Simulation summary

CaAl2O4 (space group P4_122); an estimate of Ce³⁺'s light (PBEsol ΔSCF and a learned potential's force constants, scaled to measurement); estimated Ce³⁺ 5d–4f photoluminescence (PL) energy: 2.33 eV